Computed values

Q: What does DFT-r2SCAN give for vanadium beryllide in I4/mmm, No. 139?
A: The net magnetic moment μ is 0.00 μB/atom.

As measured, Li2Te (Fm-3m) at ambient pressure has a volume of 22.93 Å³/atom (diffraction).
Q: What does DFT-PBE give for antifluorite lithium telluride in Fm-3m, No. 225 (at 1.5 GPa)?
A: The cell volume per atom is 21.9 Å^3/atom.

Q: What does DFT-r2SCAN give for zirconium carbide in Fm-3m, No. 225 (using the TaC cell parameters)?
A: The electron-phonon mass enhancement parameter λ is 0.133 and the electron mean free path λ (300 K) is 41.58 nm.

Task: estimate the r2SCAN+U result for K2CoF5 in P4/mmm.
Answer: theoretical density 2.87 g/cm³ and formation energy with respect to competing phases 27 meV per atom

Q: What does PBEsol with the coupling to phonons give for AlRe3Ti4 in Im-3m, No. 229?
A: The electronic specific heat coefficient γ is 35.17 mJ/(mol K²).

Task: estimate the PBE+D3(BJ) result for a two-dimensional (2D) nanosheet of matlockite-type FISr (number of layers: 1).
Answer: cleavage energy Ecl 0.28 J m-2

As measured, NbN (phase not stated) has a formation enthalpy of -59 kcal/mol (298 K).
Q: What does DFT-r2SCAN give for epsilon-niobium nitride?
A: The formation energy from the elements is -1.16 eV/atom.

Q: What does DFT-PBEsol give for Au5Nb3 in Im-3m, No. 229 (remark: doubtful: the cell is unstable against strain in DFT)?
A: The C11 is 151.8 GPa, the C12 is 207.9 GPa and the C44 is 64.28 GPa.

Task: estimate the r2SCAN+D4 result for Cl3SeZr in P2/c, No. 13.
Answer: cell volume per atom 27.8 Å^3/atom

Q: What does MACE-MPA-0+D3(BJ) (machine-learned potential) give for a sheet of Hf2TiS3Se3 in Cm (2 layers)?
A: The cleavage energy Ecl is 0.49 J m-2.

In the lab, MgSiO3 (R-3) shows a density of 3.81 g/cm³ (ilmenite).
Q: What does r2SCAN+U give for akimotoite (magnesium metasilicate)?
A: The theoretical density is 3.81 g/cm³ and the formation energy with respect to competing phases is 109 meV per atom.

Q: What does DFT-PBEsol give for AgCu2Ir in I-4m2, No. 119?
A: The lowest zone-center optical phonon frequency (negative if imaginary) is 130.1 cm-1, the phonon resistivity ρph perpendicular to c at T = 300 K is 24.92 uOhm cm, the phonon-limited resistivity along the c axis at 300 K is 37.87 uOhm cm, the electron-phonon mass enhancement parameter λ is 0.249 and the electron mean free path λ (300 K) is 8.243 nm.

Q: What does PBEsol, harmonic give for Cr2CuNiO6 in R3, No. 146?
A: The lowest zone-centre optic phonon wavenumber calculated with PBEsol (negative when imaginary) is 150 cm-1, the highest Γ-point phonon frequency without LO-TO splitting (PBEsol) is 613 cm-1, the lowest cell-doubling zone-boundary phonon frequency from PBEsol (imaginary frequencies given as negative) is 98 cm-1, the most negative phonon frequency (PBEsol, 0 if no imaginary modes) is 0 cm-1, the PBEsol highest phonon frequency ω_max is 631 cm-1 and the PBEsol mean phonon frequency ⟨ω⟩ is 350 cm-1.

Measurements on InSe (phase not stated) find a formation enthalpy of -28.2 kcal/mol (298 K, combustion calorimetry).
Task: estimate the r2SCAN+rVV10 result for beta-indium monoselenide.
Answer: formation energy from the elements -0.65 eV/atom

Task: estimate the r2SCANh result for wurtzite GaP in P63mc.
Answer: net magnetic moment μ 0.00 μB/atom

Task: estimate the DFT-PBE result for AlB2-type vanadium diboride.
Answer: density of states N(E) averaged over approximately EF ± 0.2 eV 0.412 states/eV per atom and mean carrier speed at the Fermi energy 4.837 10⁵ m/s

Task: estimate the DFT-r2SCAN result for CoSeTe in Pmn2_1, No. 31.
Answer: highest magnetic moment on any atom 1.16 Bohr magnetons, saturation magnetization 0.20 T, absolute spin polarisation at the Fermi level 100 % and E(lowest non-FM order) − E(FM) 82 meV per magnetic atom

Q: What does DFT-r2SCAN give for AlCuRu2 in I-4m2, No. 119 (remark: without LO-TO splitting)?
A: The highest phonon wavenumber at q = 0 (without LO–TO splitting) is 298 cm-1.

Task: estimate the DFT-r2SCAN result for Mg2Se5Zn3 in R3m, No. 160.
Answer: theoretical density 4.41 g/cm³, formation energy with respect to competing phases 15 meV per atom and cohesive energy of the solid 3.13 eV/atom

Q: What does DFT-PBE give for CNNaO in R3m, No. 160 ((0001) plane strained biaxially by +2%, remaining dimensions unchanged)?
A: The directional harmonic mean hole mass ⟨1/mh*⟩⁻¹ is 2.518 m0.

Q: What does DFT-r2SCAN give for Li2Pt in P6/mmm, No. 191?
A: The shear modulus of elasticity is 22 GPa and the elastic modulus is 59 GPa.

Task: estimate the DFT (LDA) result for Li2NaP in Fm-3m, No. 225.
Answer: formation energy from the elements -0.61 eV/atom

Q: What does DFT-r2SCAN give for IrTi in P4/mmm, No. 123?
A: The theoretical density is 13.41 g/cm³, the cohesive energy of the solid is 6.84 eV/atom and the density of states at the Fermi level is 0.93 per eV per atom.

Task: estimate the DFT-r2SCAN result for As2BaCdLi2 in Pmc2_1, No. 26.
Answer: theoretical density 4.88 g/cm³, formation energy with respect to competing phases 0 meV per atom and cohesive energy of the solid 2.92 eV/atom

Q: What does DFT-PBEsol give for a sheet of Sn4S4TeSe3 (remark: doubtful)?
A: The E_vac − E_CBM is 5.55 eV.

Q: What does r2SCAN+D4 give for diiodine pentoxide in C2/c, No. 15?
A: The net magnetic moment μ is 0.00 μB/atom.

Q: What does mBJ give for Sc2InAlN4 in Cmmm (remark: doubtful)?
A: The average electron effective mass is 0.45 m0.

Q: What does DFT-r2SCAN give for K4PdSn4 in I-4?
A: The theoretical density is 3.16 g/cm³, the formation energy with respect to competing phases is 66 meV per atom and the cohesive energy of the solid is 2.63 eV/atom.

Task: estimate the DFT-PBE result for cobalt pyroborate in P-1, No. 2.
Answer: theoretical density 4.08 g/cm³, formation energy with respect to competing phases 138 meV per atom and cohesive energy of the solid 5.81 eV/atom

Task: estimate the DFT-r2SCAN result for Cd2O3Zn in Cmc2_1, No. 36.
Answer: calculated smallest direct gap 0.35 eV

Task: estimate the DFT-r2SCAN result for CrNiO3 in R-3, No. 148.
Answer: absolute spin polarisation at the Fermi level 100 %

In the lab, CdS (P63mc) at ambient pressure shows a band gap of 2.58 eV (at 1.3 K).
Task: estimate the PBE+D4 result for wurtzite cadmium sulphide (at 4 GPa).
Answer: calculated E_gap 1.32 eV